Within PBEsol, IrO2 (P42/mnm) (at 1.5 GPa) is found to have a basal-plane resistivity due to electron-phonon scattering at 300 K of 6.834 μΩ·cm, a ρc (phonon-limited, 300 K) of 11.14 μΩ·cm, an EPC constant λ of 0.156 and an electron MFP at 300 K of 16.51 nm. As measured, IrO2 (rutile, P42/mnm) at ambient pressure has a resistivity of 28 μΩ cm (single crystal, in the basal plane, 300 K, resistivity) and a resistivity of 49 μΩ cm (single crystal, along c, 300 K, resistivity).